{"formula": "V2CsP5O16", "sg": "Pc, monoclinic", "xc": "HSE06", "calculated energy gap [eV]": 3.3}
{"formula": "Nb4Ag2O11", "sg": "Cc, monoclinic", "xc": "HSE06", "calculated energy gap [eV]": 3.6, "lab value": "Nb4Ag2O11 (R3c): band gap = 3.1 eV"}
{"formula": "Ni4BC", "sg": "P-3m1, trigonal", "case": "2 + 2 superlattice", "xc": "HSE06", "calculated energy gap [eV]": 0.0}
{"formula": "TmCsSiS4", "sg": "P212121, orthorhombic", "xc": "HSE06", "remark": "4f levels left out", "calculated energy gap [eV]": 4.0}
{"formula": "In2ZnGeAs2P2", "sg": "P-421m, tetragonal", "case": "2 + 2 superlattice", "xc": "CAM-B3LYP", "calculated energy gap [eV]": 3.5}
{"formula": "Al3Ga3S6TeSe2", "sg": "Cm", "case": "+1% biaxial strain in the (001) plane", "xc": "HSE06", "calculated energy gap [eV]": 1.6}
{"formula": "CrY3Se6", "sg": "Pnnm, orthorhombic", "xc": "HSE06", "calculated energy gap [eV]": 0.9}
{"formula": "SbNTe", "sg": "P21/c, monoclinic", "xc": "PBEsol+D3(BJ)", "calculated energy gap [eV]": 0.7}
{"formula": "MnSrBaO4", "sg": "I4mm, tetragonal", "xc": "HSE06", "calculated energy gap [eV]": 2.1}
{"formula": "MgZnSi2As4", "sg": "Pc", "xc": "HSE06", "calculated energy gap [eV]": 1.8}
{"formula": "In4P2AsSb", "sg": "P3m1, trigonal", "xc": "vdW-DF2", "calculated energy gap [eV]": 0.0}
{"formula": "Si5CGe4", "sg": "R3m, rhombohedral", "xc": "WC", "calculated energy gap [eV]": 0.0}
{"formula": "BeSnB2O6", "sg": "R-3, rhombohedral", "xc": "HSE06", "calculated energy gap [eV]": 5.9}
{"formula": "Cs4CdBi2", "sg": "R-3m", "xc": "HSE06", "calculated energy gap [eV]": 1.0}
{"formula": "GaPtNi2", "sg": "P4/mmm, tetragonal", "xc": "r²SCAN", "calculated energy gap [eV]": 0.0}
{"formula": "HgTlPS4", "sg": "P21/m, monoclinic", "xc": "HSE06", "calculated energy gap [eV]": 2.0}
{"formula": "VNaCs2O4", "sg": "P21/m, monoclinic", "case": "(010)-oriented surface, 12.3 Å film", "xc": "HSE06", "calculated energy gap [eV]": 5.0}
{"formula": "C13H10N4O5", "sg": "C2, monoclinic", "case": "+1.5% biaxial strain in the (010) plane", "xc": "HSE06+D3", "calculated energy gap [eV]": 3.0}
{"formula": "cubic potassium hexachlorotellurate", "sg": "Fm-3m, cubic", "xc": "HSE06", "calculated energy gap [eV]": 3.1}
{"formula": "AlZnON", "sg": "Pna21, orthorhombic", "xc": "DD-r²SCANH with spin-orbit coupling", "calculated energy gap [eV]": 4.5}
{"formula": "BN", "sg": "R3m", "xc": "HSE06+D3", "calculated energy gap [eV]": 7.0, "lab value": "BN (phase not stated): band gap = 6.0 eV (indirect)"}
{"formula": "Sn2Cu3Ag3", "sg": "Pmmm, orthorhombic", "xc": "HSE06", "calculated energy gap [eV]": 0.0}
{"formula": "AlTe2I", "sg": "I212121, orthorhombic", "xc": "HSE06", "calculated energy gap [eV]": 1.2}
{"formula": "InAg23BAs7S32", "sg": "P1, triclinic", "xc": "r²SCANh", "calculated energy gap [eV]": 1.2}
{"formula": "In2Ba2Se5", "sg": "Pbca, orthorhombic", "xc": "HSE06", "calculated energy gap [eV]": 2.4}
{"formula": "Zn2Ca2SiGe", "sg": "P-6m2, hexagonal", "xc": "SG4", "calculated energy gap [eV]": 0.0}
{"formula": "SrZrSi3O9", "sg": "P-6c2", "xc": "HSE06", "calculated energy gap [eV]": 6.5}
{"formula": "tetragonal CsAuBr3 perovskite", "sg": "I4/mmm", "case": "on the r2SCAN+rVV10 structure", "xc": "HISS", "calculated energy gap [eV]": 0.9, "lab value": "optical gap = 1.6 eV (distorted perovskite, optical reflectivity)"}
{"formula": "MnH2P4O12", "sg": "P21/c", "xc": "HSE06", "calculated energy gap [eV]": 5.8}
{"formula": "alpha-mercuric chromate", "xc": "HSE06", "calculated energy gap [eV]": 3.0}
{"formula": "AgCu4Sr2Sb3", "sg": "P-4m2, tetragonal", "xc": "r²SCAN", "calculated energy gap [eV]": 0.0}
{"formula": "YCuO3", "sg": "Pm-3m", "case": "on the lattice of LaCuO3", "xc": "PBEsol+SOC", "calculated energy gap [eV]": 0.0}